{"compound": "Ti₂Rh", "space_group": "I4/mmm", "system": "+1.5% uniaxial strain along [001]", "method": "SevenNet-l3i5 (machine-learned potential)", "volume per atom [Å³/atom]": 15.5}
{"compound": "Ba2Zn3In5", "space_group": "P-4m2", "method": "r2SCAN meta-GGA", "volume per atom [Å³/atom]": 26.7}
{"compound": "lanthanum niobate", "space_group": "Cmc2₁", "method": "r2SCAN meta-GGA", "volume per atom [Å³/atom]": 13.7, "experiment": "LaNbO4 (C2/c): volume 13.85 Å³/atom (diffraction)"}
{"compound": "EuCo₂P₂", "space_group": "I4/mmm", "method": "r2SCAN meta-GGA", "volume per atom [Å³/atom]": 15.4}
{"compound": "thiourea (CH₄N₂S)", "space_group": "Pnma", "system": "at 1.5 GPa", "method": "HSE06+D3", "volume per atom [Å³/atom]": 9.7, "experiment": "CH4N2S (Pnma) at ambient pressure: volume 11.27 Å³/atom (diffraction)"}
{"compound": "BeCd₃STe₃", "space_group": "P3m1", "method": "DFT (PBEsol)", "volume per atom [Å³/atom]": 29.0}
{"compound": "Pt₂CoNiAl₄", "space_group": "P4mm", "method": "r2SCAN meta-GGA", "volume per atom [Å³/atom]": 12.9}
{"compound": "Pd₉InBi₂", "space_group": "P4/mmm", "method": "r2SCAN meta-GGA", "volume per atom [Å³/atom]": 16.8}
{"compound": "CuNi₂Co₃", "space_group": "P4/mmm", "method": "r2SCAN meta-GGA", "volume per atom [Å³/atom]": 10.8}
{"compound": "TiPSe", "space_group": "Immm", "method": "DFT (PBEsol)", "volume per atom [Å³/atom]": 16.1}
{"compound": "BaIn2P2", "space_group": "R-3m", "method": "DFT (PBEsol)", "volume per atom [Å³/atom]": 27.3, "experiment": "BaIn2P2 (P21/m): volume 26.92 Å³/atom (90 K, diffraction)"}
{"compound": "BaTaS₃", "space_group": "Pm-3m", "method": "r2SCAN meta-GGA", "volume per atom [Å³/atom]": 23.0, "experiment": "BaTaS3 (P63/mmc): volume 23.31 Å³/atom (diffraction)"}
{"compound": "C₈H₂₀Cl₅Hg₂N", "space_group": "P-1", "method": "r²SCAN+rVV10", "volume per atom [Å³/atom]": 11.1}
{"compound": "MnPt₆Au", "space_group": "P4/mmm", "method": "r2SCAN meta-GGA", "volume per atom [Å³/atom]": 15.4}
{"compound": "CaPt3Si", "space_group": "I4mm", "method": "r2SCAN meta-GGA", "volume per atom [Å³/atom]": 17.8}
{"compound": "CoNb₃Te₆", "space_group": "P6₃22", "method": "r2SCAN meta-GGA", "volume per atom [Å³/atom]": 24.6}